Calculated properties

| crystal | space group | case | method | remark | result | experiment |
|---|---|---|---|---|---|---|
| Pt3Ag2 | C2/m | - | WC | - | electronic density of states near the Fermi level (within about 0.4 eV) 0.806 states/eV per atom | - |
| CsZnMoF6 | Imma | - | r2SCAN+U | - | electron effective mass for density of states calculations 0.35 m_e; effective conduction band density of states (300 K) 5.2e+18 cm⁻³; CB1–CB2 separation within the CBM spin channel 0.14 eV; ΔE from CBM to opposite-spin CBM 0.19 eV; m_h 4.2 m_e; m*_DOS,h 5.1 m_e | - |
| TiVI6 | P-31m | - | r2SCAN+U+rVV10 | - | Ti 3d electron count per atom (filled states) 2.6; centre of gravity of the occupied Ti 3d states with respect to the top of the valence band -2.54 eV; V 3d electron count per atom (filled states) 3.7; centre of gravity of the occupied V 3d states with respect to the top of the valence band -0.99 eV; I 5p electron count per atom (filled states) 5.3; centre of gravity of the occupied I 5p states with respect to the top of the valence band -2.16 eV | - |
| Sr5Ru4O15 | P-3c1 | - | r2SCAN and HSE06 | - | optical dielectric constant 6.32; ionic dielectric constant 17.8; optical refractive index 2.51; optical anisotropy Δn 0.152; optical reflectivity at photon energies below E_g 0.186; high-frequency polarizability α_∞ 45.9 Å³ per formula unit | - |
| Ti4FeAl2O | P-3m1 | - | GGA-PBEsol | - | lattice parameter a 2.915 Å; length of lattice vector c 14.91 Å; theoretical density 4.802 g/cm^3; nearest-neighbor distance averaged over all atoms 2.381 Å | - |
| Sc4ON | Imma | - | r²SCAN | - | V/N 15.7 Å³/atom | - |
| SrCa5Se6 | C2/m | (0 1 0) surface, slab thickness = 12.6 Å | r²SCAN | - | conduction band minimum below the vacuum level 2.43 eV | - |
| ullmannite-type IrSbSe | P213 | holes | HSE06 + spin-orbit coupling | - | S (600 K, doping 1e+18 cm⁻³) 632 μV K⁻¹; S (600 K, doping 1e+19 cm⁻³) 435 μV K⁻¹; S (600 K, doping 1e+20 cm⁻³) 245 μV K⁻¹; S (600 K, doping 1e+21 cm⁻³) 97 μV K⁻¹ | - |
| I4/mmm WSi2(101) on P42/mnm MgF2(110), fit 3 | - | - | r2SCAN+rVV10 | this method failed a lab check: work of separation | W_sep 0.422 J/m² | - |
| NbReS4 | P-1 | freestanding sheet, N = 2 layers | HSEsol | doubtful | calculated smallest direct gap 0.426 eV | NbReS4 (alloy, P-6m2): optical gap 1.03 eV (1 layer, FTIR absorption onset) |
| Mo(110) on MgF2(101) (rutile structure) | - | - | r2SCAN+rVV10 | this method failed a lab check: a work of adhesion's change between two substrates | W_sep 0.820 J/m²; W_ad (capped at 2γ_metal) 0.822 J/m²; contact angle 139 ° | - |
| Fe9Si | I41/a | (2 1 1) surface | r²SCAN | - | WF 3.82 eV | - |
| MgAl2SiO6 | P-3m1 | - | rev-vdW-DF2 | - | calculated smallest direct gap 1.306 eV | - |
| Zr7As4 | C2/m | - | r²SCAN | - | single-crystal elastic constant C44 89.7 GPa; single-crystal elastic constant C55 70.4 GPa; single-crystal elastic constant C66 85.3 GPa; single-crystal elastic constant C15 -4.6 GPa; single-crystal elastic constant C25 3.9 GPa; single-crystal elastic constant C35 10.1 GPa | - |
| BaHfN2 | P4/nmm | - | r2SCAN shifted to the HSE06 gap | - | refractive index in the long-wavelength limit 2.49; optical dielectric constant 6.19; index of refraction n for 589 nm light 2.69; birefringence in the long-wavelength limit 0.112; birefringence at a wavelength of 589 nm 0.065; E_onset (direct absorption, α = 1/μm) 2.33 eV | - |
| CaO2 | C2/c | - | r²SCAN | - | V/N 12.4 Å³/atom | - |
| K3Co2F7 | C2 | - | r2SCAN+U | - | single-crystal elastic constant C44 26.6 GPa; single-crystal elastic constant C55 23.5 GPa; single-crystal elastic constant C66 21.4 GPa; single-crystal elastic constant C15 4.9 GPa; single-crystal elastic constant C25 0.4 GPa; single-crystal elastic constant C35 -7.1 GPa | - |
| HfTeSe4 | C2/m | freestanding sheet, N = 3 layers | TASK | - | orientationally averaged effective hole mass (harmonic average) 0.232 m_e | - |
| olivine-type NaTbGeO4 | - | - | r²SCAN | - | root-mean-square displacement of Na along one axis at 0 K 0.064 Å; root-mean-square displacement of Tb along one axis at 0 K 0.031 Å; root-mean-square displacement of Ge along one axis at 0 K 0.036 Å; root-mean-square displacement of O along one axis at 0 K 0.058 Å | - |
| La2Te | Cmcm | - | r2SCAN+rVV10 | - | g(E_F) 0.87 per eV per atom | - |
| Ni2HfAl | P63/mmc | - | r²SCAN | - | average interband contribution to Im(ε) in the 800–2500 nm range 23 | - |
| CaCuAs | P63/mmc | point defect La_Ca, Δμ at the growth limit of lowest defect ΔH_f | r2SCAN with HSE06 band edges | - | defect formation energy with E_F halfway between the VBM and CBM 1.00 eV | - |
| BiPdTeO6 | P-31c | - | r²SCAN | - | convex hull distance ΔE_hull 7 meV atom⁻¹; cohesive energy 3.83 eV atom⁻¹; theoretical density 7.42 g/cm^3; formation energy with SOC -0.907 eV atom⁻¹ | - |
| SrCaMgAs2 | Cmc21 | holes | r2SCAN + spin-orbit coupling | - | S (600 K, doping 1e+18 cm⁻³) 513 μV K⁻¹; S (600 K, doping 1e+19 cm⁻³) 318 μV K⁻¹; S (600 K, doping 1e+20 cm⁻³) 149 μV K⁻¹; S (600 K, doping 1e+21 cm⁻³) 65 μV K⁻¹ | - |